orthorhombic W3Al2O12
functional: PBEsol
G_iso: 40.1 GPa
polycrystalline elastic modulus E: 96.6 GPa
orientation-averaged Poisson's ratio: 0.203
second-order elastic constant C11: 85.4 GPa
second-order elastic constant C12: 17.0 GPa
second-order elastic constant C13: 14.6 GPa

smithsonite (ZnCO3) in R-3c
functional: BLYP
G_iso: 42.1 GPa
polycrystalline elastic modulus E: 111 GPa
orientation-averaged Poisson's ratio: 0.324
second-order elastic constant C11: 204 GPa
second-order elastic constant C12: 101 GPa
second-order elastic constant C13: 60.2 GPa

chalcopyrite CuAlS2 in I-42d
functional: HSE06
G_iso: 36.2 GPa
polycrystalline elastic modulus E: 94.6 GPa
orientation-averaged Poisson's ratio: 0.305
second-order elastic constant C11: 109 GPa
second-order elastic constant C12: 63.1 GPa
second-order elastic constant C13: 67.4 GPa

C11b WSi2
functional: optB88-vdW
G_iso: 181 GPa
polycrystalline elastic modulus E: 420 GPa
orientation-averaged Poisson's ratio: 0.163
second-order elastic constant C11: 406 GPa
second-order elastic constant C12: 107 GPa
second-order elastic constant C13: 87.4 GPa
measured: shear modulus 204 GPa, Young's modulus 467.9 GPa, Poisson's ratio 0.15 (single crystal, ultrasonic pulse echo at room temperature), C11 442.8 GPa, C12 121.7 GPa, C13 81 GPa

β-HfB2O5
functional: AM05
G_iso: 141 GPa
polycrystalline elastic modulus E: 352 GPa
orientation-averaged Poisson's ratio: 0.245
second-order elastic constant C11: 402 GPa
second-order elastic constant C12: 142 GPa
second-order elastic constant C13: 106 GPa

half-Heusler BiPdEr
functional: B3LYP
G_iso: 36.9 GPa
polycrystalline elastic modulus E: 95.8 GPa
orientation-averaged Poisson's ratio: 0.298
second-order elastic constant C11: 121 GPa
second-order elastic constant C12: 58.5 GPa
second-order elastic constant C13: 58.5 GPa
measured: Young's modulus 110 GPa (half-Heusler, polycrystal, PEM)

Nb2SnC MAX phase in P63/mmc
functional: RPBE
G_iso: 77.7 GPa
polycrystalline elastic modulus E: 199 GPa
orientation-averaged Poisson's ratio: 0.283
second-order elastic constant C11: 247 GPa
second-order elastic constant C12: 92.4 GPa
second-order elastic constant C13: 115 GPa
measured: Young's modulus 216 GPa

spessartine (Al2Mn3Si3O12)
functional: RPBE
G_iso: 75.7 GPa
polycrystalline elastic modulus E: 194 GPa
orientation-averaged Poisson's ratio: 0.279
second-order elastic constant C11: 250 GPa
second-order elastic constant C12: 94.5 GPa
second-order elastic constant C13: 94.5 GPa
measured: shear modulus 96.3 GPa (Brillouin scattering), Poisson's ratio 0.274 (garnet, single crystal, 298 K, Hill average of single-crystal constants, resonance), C11 309.5 GPa (spessartite, garnet, single crystal, 298 K, 95 mol% spessartite), C12 114 GPa (295 K, Brillouin scattering)

CsSCN in Pnma
functional: vdW-DF-cx
G_iso: 4.96 GPa
polycrystalline elastic modulus E: 13.2 GPa
orientation-averaged Poisson's ratio: 0.328
second-order elastic constant C11: 17.7 GPa
second-order elastic constant C12: 5.6 GPa
second-order elastic constant C13: 14.3 GPa

fcc Pb
functional: revPBE+D3
G_iso: 13.9 GPa
polycrystalline elastic modulus E: 37.8 GPa
orientation-averaged Poisson's ratio: 0.363
second-order elastic constant C11: 55.3 GPa
second-order elastic constant C12: 41.3 GPa
second-order elastic constant C13: 41.3 GPa
measured: shear modulus 5.4 GPa, Young's modulus 15.8 GPa, Poisson's ratio 0.42 (296 K, sand cast), C11 49.5 GPa (single crystal, 298 K, adiabatic), C12 42.3 GPa (fcc, 298 K)

Mn5Si3O12 garnet
functional: r2SCAN
G_iso: 56.6 GPa
polycrystalline elastic modulus E: 151 GPa
orientation-averaged Poisson's ratio: 0.336

Lu2O3 in Ia-3
functional: AM05
G_iso: 71.5 GPa
polycrystalline elastic modulus E: 186 GPa
orientation-averaged Poisson's ratio: 0.299
second-order elastic constant C11: 236 GPa
second-order elastic constant C12: 114 GPa
second-order elastic constant C13: 114 GPa
measured: shear modulus 69.31 GPa (Mn2O3 type, polycrystal, 293 K, 96% dense, resonance), Young's modulus 200 GPa (ceramic), Poisson's ratio 0.287 (293 K)

ordered chalcopyrite SnZnP2
functional: rev-vdW-DF2
G_iso: 38.9 GPa
polycrystalline elastic modulus E: 97.8 GPa
orientation-averaged Poisson's ratio: 0.258
second-order elastic constant C11: 101 GPa
second-order elastic constant C12: 50.6 GPa
second-order elastic constant C13: 50.0 GPa